First-principles data

When ordered Ba<sub>0.5</sub>Sr<sub>0.5</sub>FBr [P4mm] is calculated with r²SCAN, the computed band gap is 5.42 eV.
We ran r²SCAN on Sc6Ge2SbSe3 [C2/m] and found that its volume per atom is 21.6 Å³ per atom.
We ran HSE12s on AgSr<sub>2</sub>O<sub>2</sub>Br (11-20) [R-3m] (thickness t = 8.0 Å) and found that its computed E<sub>g</sub>^dir is 3.466 eV.
We ran r²SCAN + spin-orbit coupling on hole transport in AuDyGe [P6<sub>3</sub>mc] (remark: The undoped crystal's own electrons and holes change the coefficient by 10 μV/K or more up to 10²⁰ per cm³ at 300 K, up to 10²⁰ at 600 K and up to 10²⁰ at 900 K, and the second set's often at heavier doping and lower temperature too. Those values, of which some even have their sign reversed, hang on the overlap, and on giving electrons and holes the same relaxation time. r2SCAN can close a real gap. In the DFT code and without spin-orbit coupling, HSE06 gives these bands no gap) and found that its S (900 K, doping 1e+18 cm⁻³) is -16 μV/K, its S (900 K, doping 1e+19 cm⁻³) is -15 μV/K, its S (900 K, doping 1e+20 cm⁻³) is -4 μV/K and its S (900 K, doping 1e+21 cm⁻³) is 47 μV/K.
When La15Rh5Cd2 [R3m] is calculated with r²SCAN, the E<sub>form</sub> is -0.53 eV/atom.
We ran r²SCAN on Nb<sub>2</sub>TaC<sub>2</sub> [R-3m] and found that its reflectivity at 450 nm is 49 %, its reflectivity at 550 nm is 54 %, its reflectivity at 633 nm is 55 % and its reflectivity at 650 nm is 55 %.
We ran r²SCAN+U+rVV10 on Re<sub>2</sub>VO<sub>9</sub> [Cmc2<sub>1</sub>] and found that its ΔE to next VB (same spin) is 0.00 eV.
We ran Slack's formula on r²SCAN+U's elastic constants on delafossite LaCuO2 [R-3m] and found that its lattice thermal conductivity at 300 K from the Slack model is 2.2 W m-1 K-1.
We ran r²SCAN+U on NH5FeP3O10 [C2/c] and found that its average N Bader charge is -1.15 e, its average H Bader charge is 0.54 e, its average Fe Bader charge is 2.09 e, its average P Bader charge is 3.89 e and its average O Bader charge is -1.53 e.
We ran r²SCAN on AlMgSc [P6<sub>3</sub>/mmc] and found that its electric field gradient (EFG) V<sub>zz</sub> at scandium nuclei is -3.74 ×10²¹ V/m², its quadrupole asymmetry parameter for scandium is 0.00, its absolute value of the nuclear quadrupole coupling constant of scandium is 19.9 MHz, its highest NQR transition frequency for Sc is 4.27 MHz, its electric field gradient (EFG) V<sub>zz</sub> at magnesium nuclei is 1.39 ×10²¹ V/m² and its quadrupole asymmetry parameter for magnesium is 0.00.
When CdIn2GeN4 [Pmn21] is calculated with r²SCAN, the shear modulus G is 64 GPa and the Young's modulus of elasticity is 169 GPa.
We ran r²SCAN on RuFeY (011) [Imma] and found that its E<sub>surf</sub> is 1.78 J/m².
When BaAsS<sub>3</sub> [P2<sub>1</sub>/c] is calculated with r²SCAN+rVV10, the Ba 5p orbital occupancy per atom is 6.0, the occupied Ba 5p band center relative to the valence band maximum is -11.74 eV, the As 4s orbital occupancy per atom is 1.4, the occupied As 4s band center relative to the valence band maximum is -12.33 eV, the As 4p orbital occupancy per atom is 2.9 and the S 3p orbital occupancy per atom is 4.8.
We ran PET-OMAD-S (machine-learned potential) on Be2GeSiAs4 [P1] and found that its bulk modulus is 72 GPa.
When stannite-type CdCu<sub>2</sub>SiTe<sub>4</sub> is calculated with r²SCAN + spin-orbit coupling (remark: The undoped crystal's own electrons and holes change the coefficient by 10 μV/K or more up to 10¹⁸ per cm³ at 600 K and up to 10¹⁹ at 900 K, and the second set's often at heavier doping and lower temperature too. Those values hang on the gap, and on giving electrons and holes the same relaxation time. r2SCAN usually makes a gap too narrow. HSE06 gives these bands a gap of 1.10 eV), the σ/τ (undoped, 300 K) is 1.4e-05 ×10¹⁸ per Ω m s, the σ/τ (undoped, 600 K) is 0.014 ×10¹⁸ per Ω m s and the σ/τ (undoped, 900 K) is 0.19 ×10¹⁸ per Ω m s.
When conduction-band electrons in In<sub>2</sub>Sr<sub>3</sub>P<sub>4</sub> [Pnnm] is calculated with r²SCAN + spin-orbit coupling (remark: The undoped crystal's own electrons and holes change the coefficient by 10 μV/K or more up to 10¹⁸ per cm³ at 900 K, and the second set's often at heavier doping and lower temperature too. Those values hang on the gap, and on giving electrons and holes the same relaxation time. r2SCAN usually makes a gap too narrow. HSE06 gives these bands a gap of 1.33 eV), the S (600 K, doping 1e+18 cm⁻³) is -488 μV/K, the S (600 K, doping 1e+19 cm⁻³) is -306 μV/K, the S (600 K, doping 1e+20 cm⁻³) is -169 μV/K and the S (600 K, doping 1e+21 cm⁻³) is -30 μV/K.
We ran r²SCAN+rVV10 on SrGaSb [Pnma] and found that its average Sr Bader charge is 1.40 e, its average Ga Bader charge is -0.03 e and its average Sb Bader charge is -1.37 e.
We ran a Pourbaix diagram (r²SCAN, with tabulated energies of ions and oxides) on Ru<sub>3</sub>Y<sub>5</sub> [P6<sub>3</sub>/mcm] (pH: 7) and found that its Pourbaix decomposition energy at pH 7 and 0 V is 3.59 eV/atom, its fraction of non-O, non-H atoms dissolved or released as gas at pH 7 and 0 V is 62 % and its Pilling–Bedworth ratio for the O-containing solids formed at pH 7 and 0 V is 0.0.
We ran r²SCAN+rVV10 on ordered ZrTe<sub>0.75</sub>Se<sub>1.25</sub> [Cm] and found that its density of states within about 0.4 eV of the Fermi energy is 0.137 states/eV per atom.
When AsSe<sub>2</sub> [C2] is calculated with r²SCAN+rVV10 and r²SCAN, the second-order elastic constant C<sub>44</sub> is 4.7 GPa, the second-order elastic constant C<sub>55</sub> is 5.1 GPa, the second-order elastic constant C<sub>66</sub> is 18.4 GPa, the second-order elastic constant C<sub>15</sub> is 2.1 GPa, the second-order elastic constant C<sub>25</sub> is -0.9 GPa and the second-order elastic constant C<sub>35</sub> is -1.3 GPa.
When CuRhSrSb<sub>2</sub> [P4/nmm] is calculated with r²SCAN, the N(E<sub>F</sub>) with SOC is 0.55 per eV per atom.
We ran r²SCAN on InLaTeO<sub>6</sub> [P-31c] and found that its Δa/a<sub>0</sub> in percent at a ΔV/V<sub>0</sub> of 1% is 0.20 and its per cent change in c-axis length for a unit-cell volume change of 1 per cent is 0.61.
When SnC<sub>2</sub>O<sub>4</sub> [C2/c] is calculated with r²SCAN+rVV10, the computed band gap is 2.83 eV.
We ran r²SCAN+rVV10 on NpRbI<sub>2</sub>Br<sub>6</sub> [P-1] and found that its absolute value of the nuclear quadrupole coupling constant of iodine is 2153 MHz and its highest NQR transition frequency for I is 645 MHz.
We ran r²SCAN on Co<sub>4</sub>LuSrGe<sub>4</sub> [Cmmm] and found that its mean interatomic distance between strontium and its 16 nearest neighbouring atoms is 3.175 angstrom.
When Sr4Pd3In [Pmm2] is calculated with r²SCAN, the CIELAB lightness L* is 77, the CIELAB a* (+ red, − green) is -1, the color parameter b* is 9 and the CIELAB chroma is 9.
When InZn<sub>6</sub>Y<sub>2</sub> [P-3m1] is calculated with r²SCAN, the In 5p orbital occupancy per atom is 3.2 and the barycentre of the filled part of the In 5p band referenced to the Fermi energy is -2.91 eV.
When Hf<sub>3</sub>N<sub>4</sub> (001) [C2/m] (top layer N, then Hf) is calculated with r²SCAN, the out-of-plane displacement of outer nitrogen atoms (positive away from the slab centre) is -0.04 angstrom.
When Sn<sub>3</sub>Pd<sub>13</sub>Ni<sub>4</sub> [Imma] is calculated with r²SCAN, the shear modulus G is 56 GPa and the Young's modulus of elasticity is 150 GPa.
We ran HSE06 on BiMgNa [R-3m] and found that its computed E<sub>g</sub>^dir is 0.744 eV and its m<sub>h</sub>* (harmonic average over directions) is 0.140 m_0.
We ran r²SCAN+rVV10 on monolayer MoSi<sub>2</sub>N<sub>4</sub> in contact with Au(111) and found that its work of adhesion W<sub>adh</sub> for rigid separation is 0.490 J/m², its interfacial separation d<sub>int</sub> is 3.176 angstrom, its contact work function is 5.316 eV and its ΔE<sub>vac</sub> on adding the sheet is -0.988 eV.
When Np [P4/nmm] (+3% biaxial strain in the (001) plane, other dimensions held) is calculated with HSE06, the density of states within about 0.2 eV of the Fermi energy is 1.288 states/eV per atom, the E<sub>strain</sub> is 69.88 meV per atom and the average in-plane normal stress (+ tensile, − compressive) is 19.02 GPa.